Values from experiment

## Ba2ZnB6O12 (P-1, Z = 2, diffraction)
Measured results
cell volume V: 517.1 Å³

## FeCl3 (P-3, Z = 24, diffraction)
Measured results
cell volume V: 2219 Å³